Computed values

Q: What does r2SCAN meta-GGA give for Sc2Si9B36C in Cm?
A: The formation energy is -0.19 eV atom⁻¹.

Task: estimate the r2SCAN meta-GGA result for Cs2Na3H5 in C2/m.
Answer: calculated E_g (direct) 3.377 eV

Q: What does r2SCAN+U give for Ag3MnF8 in R-3?
A: The average phonon wavenumber is 235 cm⁻¹, the Debye temperature θ_D from the average phonon frequency is 451 K, the widest phononic band gap is 66 cm⁻¹, the zero-point energy is 43.7 meV per atom and the specific heat at constant volume at 298 K is 0.491 J g⁻¹ K⁻¹.

Task: estimate the r2SCAN meta-GGA result for Ba2In3Ga4Sn in P-4m2.
Answer: number of electrons in occupied 4s states per Ga atom 1.2, occupied Ga 4s band center relative to the Fermi level -6.31 eV, number of electrons in occupied 4p states per Ga atom 2.3, occupied Ga 4p band center relative to the Fermi level -3.04 eV, number of electrons in occupied 5s states per Sn atom 1.4 and occupied Sn 5s band center relative to the Fermi level -7.19 eV

Task: estimate the r2SCAN meta-GGA result for the (10-2) surface of IrMoO6 in P21/c.
Answer: surface energy per unit area 0.63 J m⁻²

Q: What does r2SCAN meta-GGA give for Sc3IrCu in Cmcm?
A: The C44 is 53.1 GPa, the C55 is 38.7 GPa and the C66 is 52.8 GPa.

Task: estimate the r2SCAN+rVV10 result for CsRbY2S4 in P-6m2.
Answer: ΔE(VB1–VB2) 0.00 eV

Task: estimate the r2SCAN+rVV10 result for C16H12Cd3N2O16 in P-1.
Answer: mean Bader charge on nitrogen atoms -1.33 e, mean Bader charge on hydrogen atoms 0.48 e, mean Bader charge on cadmium atoms 1.44 e, mean Bader charge on carbon atoms 0.79 e and mean Bader charge on oxygen atoms -1.25 e

Q: What does r2SCAN+rVV10 give for C6HOF5 in P21/c?
A: The formation energy is -0.87 eV atom⁻¹.

Task: estimate the r2SCAN + spin-orbit coupling result for CsMo3S3 in P63/m (remark: The undoped crystal's own electrons and holes change the coefficient by 10 μV/K or more up to 10²⁰ per cm³ at 300 K, up to 10²⁰ at 600 K and up to 10²⁰ at 900 K, and the second set's often at heavier doping and lower temperature too. Those values, of which some even have their sign reversed, hang on the gap, and on giving electrons and holes the same relaxation time. r2SCAN usually makes a gap too narrow. HSE06 gives these bands a gap of 0.02 eV).
Answer: thermoelectric power of the undoped crystal parallel to the a axis at 300 K 14 μV/K, thermoelectric power of the undoped crystal parallel to the a axis at 600 K -4 μV/K, thermoelectric power of the undoped crystal parallel to the a axis at 900 K -94 μV/K, undoped c-axis Seebeck coefficient at 300 K -1 μV/K, undoped c-axis Seebeck coefficient at 600 K -2 μV/K and undoped c-axis Seebeck coefficient at 900 K -3 μV/K

Task: estimate the r2SCAN meta-GGA result for SrRh4As2 in P42/mnm (remark: metallic, and in good metals electrons carry most of the heat).
Answer: carrier thermal conductivity at 300 K according to the Wiedemann–Franz law 29 W m⁻¹ K⁻¹, K/G 2.52, longitudinal sound velocity 5.19 km s⁻¹, v_t 2.64 km s⁻¹, mean sound velocity v_m 2.96 km s⁻¹, Θ_D 345 K and minimum lattice thermal conductivity κ_min 0.89 W m⁻¹ K⁻¹

When BP (F-43m) is measured, the thermal conductivity is 350 W/(m K) (300 K) and the thermal conductivity is 490 W/(m K) (295 K, time-domain thermoreflectance).
Task: estimate the r2SCAN meta-GGA result for zinc-blende BP in F-43m.
Answer: κ_lat along the a axis at 300 K from the phonon Boltzmann equation in r2SCAN 470.26 W m⁻¹ K⁻¹, phonon thermal conductivity along b at 300 K from r²SCAN Boltzmann transport calculations 470.26 W m⁻¹ K⁻¹, κ_L along c at 300 K (r2SCAN-BTE) 470.26 W m⁻¹ K⁻¹, phonon mean free path at 50% cumulative lattice thermal conductivity at 300 K (BTE, r2SCAN) 633.4 nm, isotope-pure κ_ph at T = 300 K, averaged over directions (BTE, r2SCAN) 523.77 W m⁻¹ K⁻¹ and relative weight of four-phonon processes in the scattering of heat-conducting phonons at 300 K (r2SCAN Boltzmann transport) 2.0 %

Q: What does r2SCAN+U give for Er2Cu(SO4)2(TeO3)2 in P-1 (remark: 4f levels left out)?
A: The convex hull distance ΔE_hull is 0.0 meV per atom, the mass density is 5.68 g/cc, the total magnetic moment μ_tot excluding 4f electrons is 0.00 μB per formula unit and the spin-orbit-corrected formation energy per atom is -2.093 eV atom⁻¹.

Q: What does r2SCAN meta-GGA give for NbRhGe in F-43m (under uniaxial strain of +1.5% in the [110] direction)?
A: The calculated band-gap energy is 0.84 eV.

Task: estimate the DFT (PBEsol) result for YNiIn in P-62m (remark: without LO-TO splitting).
Answer: highest-frequency Γ mode without LO–TO splitting 205 cm⁻¹

In the lab, Tm2ZnS4 (Pnma) shows a band gap of 3.6 eV (olivine type).
Q: What does an optimally tuned hybrid give for Tm2ZnS4 in Pnma (on the r2SCAN structure) (remark: 4f levels left out)?
A: The calculated band-gap energy is 4.03 eV.